Calculated properties

According to PET-MAD-S 1.6+D3(BJ) (machine-learned potential), WZ InAs (remark: without LO-TO splitting) has a highest zone-center phonon of 214 cm-1. When InAs (P63mc) is measured, the highest zone-centre phonon is 217.2 cm⁻¹ (nanostructure, 78 K, Raman scattering). At the DFT-PBEsol level, B11 TiAu (space group P4/nmm) (+3.38% shear strain between [110] and [001]) (remark: without LO-TO splitting) shows a highest zone-center phonon of 295 cm-1.